With r2SCAN, we obtain for CaZnTi2O6 [P42mc] a mass density of 4.70 g/cm^3, an energy above the convex hull of competing phases of 15 meV per atom and a cohesive energy E_c of 6.04 eV atom⁻¹.
With r2SCAN+U, we obtain for Sr2MnSbO6 [I4/m] a theoretical minimum direct band gap of 1.52 eV.
Calculations on monoclinic AlPt2NaO6 [C2/m] with r2SCAN+rVV10 yield a bulk modulus B_0 of 72 GPa.
Calculations on rhombohedral Pb2AgNaF6 [R3] with r2SCAN yield a mass density of 6.86 g/cm^3, an energy above the convex hull of competing phases of 29 meV per atom and a cohesive energy E_c of 3.81 eV atom⁻¹.
With r2SCAN+D4, we obtain for rhombohedral AgI [R3m] a ΔH_f of -0.3 eV atom⁻¹. Experimentally, AgI (phase not stated) has a formation enthalpy of -62.38 kJ/mol, or -0.3233 eV/atom (298 K).
Calculations on ZnGa2O4 [Fd-3m] (on the lattice of ZnAl2O4) with PBE yield a theoretical minimum direct band gap of 3.441 eV.
Calculations on monoclinic SrBa2TeO6 [C2/m] with r2SCAN yield a net magnetic moment μ of 0.0 Bohr magnetons per atom.
Calculations on NaCl-type KI with PBE yield a mean atomic volume of 46 A^3/atom. Experiment gives it a volume of 44.09 Å³/atom (diffraction).
Calculations on rhombohedral NaNGeO [R3m] with MACE-MPA-0 (machine-learned potential) (remark: without LO-TO splitting) yield a highest-frequency Γ mode without LO–TO splitting of 879 cm-1.
Calculations on tetragonal HgSrSiS4 [I-4] with r2SCAN yield a ΔH_f of -1.1 eV atom⁻¹.
With r2SCAN, we obtain for orthorhombic NiSi2AsP2 [Imm2] a net magnetic moment μ of 0.0 Bohr magnetons per atom.
With HSE06, we obtain for chalcopyrite-type SnZnSb2 a theoretical E_g of 0.6 eV. Experiment gives it a band gap of 0.4 eV (chalcopyrite, 298 K).
With r2SCAN, from the optical spectrum, we obtain for hexagonal NbSbS2 [P-6m2] (wavelength: 633, thickness: 10) a plasma frequency of the Drude term of 5.44 eV.
Calculations on 2H-CuYO2 with r2SCAN+rVV10 yield a mass density of 5.05 g/cm^3, an energy above the convex hull of competing phases of 35 meV per atom and a cohesive energy E_c of 6.16 eV atom⁻¹.
Calculations on monoclinic LaSbSiO6 [P2_1/m] with r2SCAN yield a mass density of 5.28 g/cm^3, an energy above the convex hull of competing phases of 159 meV per atom and a cohesive energy E_c of 5.70 eV atom⁻¹.
Calculations on orthorhombic Cd3I4Cl2 [Pmmn] with r2SCAN+rVV10 (remark: without LO-TO splitting) yield a highest-frequency Γ mode without LO–TO splitting of 220 cm-1.
Calculations on tetragonal SnMg2Te4 [I-4] with PBE yield a mass density of 4.46 g/cm^3, an energy above the convex hull of competing phases of 57 meV per atom and a cohesive energy E_c of 2.79 eV atom⁻¹.
With LDA, we obtain for alpha-quartz BeF2 (remark: doubtful) a hole effective mass (harmonic mean over directions) of 5.476 mₑ.
With at 0 K, r2SCAN, we obtain for KLiSO4 [P31c] a largest linear electro-optic coefficient at constant strain of 1.35 pm/V, a maximum clamped n³r/ε (ε along the applied field) of 0.84 pm/V and a clamped Pockels figure of merit n³r maximised over direction of 4.4 pm/V.
Calculations on Li2Al2SeSCl4 [C2] with r2SCAN+rVV10 yield a mass density of 2.34 g/cm^3 and a cohesive energy E_c of 3.89 eV atom⁻¹.
With SCAN, we obtain for nitratine (NaNO3) [R-3c] (at 5 GPa) a mean atomic volume of 11 A^3/atom. As measured, NaNO3 (R-3c) at ambient pressure has a volume of 12.48 Å³/atom (293 K, diffraction).
Calculations on CsBS2 [I4/mcm] (no spin) with r2SCAN yield a ΔH_f of -1.0 eV atom⁻¹.
Calculations on monoclinic Mn2NaKO4 [C2/m] with r2SCAN+rVV10 yield a net magnetic moment μ of 0.0 Bohr magnetons per atom.
With r2SCAN, of the electrons alone, at long wavelengths, we obtain for trigonal SnIn2ZnTe4 [P3m1] a birefringence magnitude of 0.188 and a refr. index of 3.500.
Calculations on rhombohedral TaFeMg2O6 [R3] with r2SCAN+U yield a mass density of 5.98 g/cm^3 and an energy above the convex hull of competing phases of 26 meV per atom.
Calculations on K2S [P63/mmc] with r2SCAN yield a ΔH_f of -1.2 eV atom⁻¹. As measured, K2S (Fm-3m) has a formation enthalpy of -380.6 kJ/mol, or -1.315 eV/atom (powder, 298.15 K, National Bureau of Standards selected value from evaluated thermochemical measurements).
With r2SCAN, we obtain for rhombohedral AuSb9 [R3m] a ΔH_f of 0.0 eV atom⁻¹.
With r2SCAN+rVV10, we obtain for Rb6Po2S [P-3m1] a theoretical minimum direct band gap of 1.84 eV.
With PBEsol, we obtain for trigonal GaBNP [P3m1] an elastic stiffness coefficient c13 of 50.47 GPa, an elastic stiffness coefficient c33 of 440.5 GPa, an elastic stiffness coefficient c44 of 84.67 GPa, a polycrystalline Poisson's ratio ν (Hill average) of 0.212, a theoretical Vickers hardness (H_v, empirical model) of 18.00 GPa and a polycrystalline P-wave velocity of 8.561 km s⁻¹.
With r2SCAN, we obtain for trigonal NiMgSe2 [P-3m1] a mean atomic volume of 19 A^3/atom.
Calculations on tetragonal TaCuTe5 [I-4] with r2SCAN+rVV10 yield a ΔH_f of 0.0 eV atom⁻¹.
Calculations on cubic AlP with PBEsol yield an electron effective mass of 0.32 mₑ.